DFT results

Within the Bethe-Salpeter equation for an X-ray absorption spectrum (on r²SCAN's bands), chalcopyrite CdSnP2 (I-42d) is found to have a BSE absorption cross-section at the first P K-edge peak of 0.24 Mb.
Fr3RbF4 (Cmmm) was studied in r²SCAN, where its principal component of the electric field gradient at the rubidium site equals 1.50 ×10²¹ V/m², its rubidium electric field gradient (EFG) asymmetry parameter equals 0.42, its Rb quadrupolar coupling magnitude equals 4.85 MHz and its highest NQR transition frequency for Rb equals 2.49 MHz.
ordered AuI0.25Cl0.75 (Cmm2) was studied in r²SCAN + SOC, where its VB spin splitting equals 12 meV, its valence-band spin-splitting coefficient α equals 0.28 eV Å, its conduction band spin-splitting energy equals 8 meV and its conduction-band spin-splitting constant α equals 0.18 eV Å.
A Ca monovacancy in Ca(SCN)2 (C2/c) (in equilibrium with the competing phases the host would decompose into) was studied in r²SCAN with HSE06 band edges, where its formation energy ΔE_f with the Fermi level at the center of the bandgap equals 0.98 eV.
Within r²SCAN+rVV10, amorphous Zr0.79Ti0.21O2 (remark: a learned potential made the glass; this method failed its lab check; its conductivities tend to be low) is found to have an Allen–Feldman thermal conductivity κ_AF at T = 600 K of 1.28 W/m·K.
Within r²SCAN, amorphous Ta0.9Al0.1O2.4 on GaN (remark: a learned potential made the glass) is found to have a density of the dielectric of 6.533 g/cc and an ε_inf (insulator) of 3.785.
Within r²SCAN, the (10-11) surface plane of SrNi3Ge2 (P6_3/mmc) (a half layer of Ni termination above Ge) is found to have an electron work function of 4.0 eV.
K2TmYO4 (P2/m) was studied in HSE (remark: 4f levels left out), where its calculated E_g (direct) equals 5.65 eV.
Fe3Ni4Ga (I4/mmm) was studied in r²SCAN, where its magnetization M equals 1.4 μB per atom.
Bi2TaNbO8 (C2) was studied in DSH+SOC, where its calculated bandgap energy equals 4.0 eV.
Within r²SCAN+U, SrMgFe(PO4)2 (P-1) is found to have a magnetization M of 0.0 μB per atom.
Within r²SCAN, ZrTi5Ru6 (Immm) is found to have an E_f of -0.8 eV atom⁻¹.
TaS2 (P-6c2) was studied in r²SCAN+rVV10, where its atomic volume equals 20 Å3/atom. In experiments on TaS2 (Fmm2), the volume is 35.06 Å³/atom (diffraction).
Sr3Pd2Cu2Ge4 (Immm) was studied in r²SCAN, where its incompressibility equals 70 GPa.
Within r²SCAN, Mg12AuIn3 (P4/mmm) is found to have a mean Bader basin volume V_Bader of Mg of 10.3 Å³, a mean Bader basin volume V_Bader of Au of 54.2 Å³ and a mean Bader basin volume V_Bader of In of 54.6 Å³.
NASICON Na4Zr2Si3O12 was studied in r²SCAN, where its lattice vibrational free energy at 50 K equals 74 meV/atom, its lattice vibrational free energy at 100 K equals 72 meV/atom, its lattice vibrational free energy at 200 K equals 62 meV/atom, its lattice vibrational free energy at 298 K equals 44 meV/atom, its lattice vibrational free energy at 600 K equals -45 meV/atom and its lattice vibrational free energy at 1000 K equals -217 meV/atom.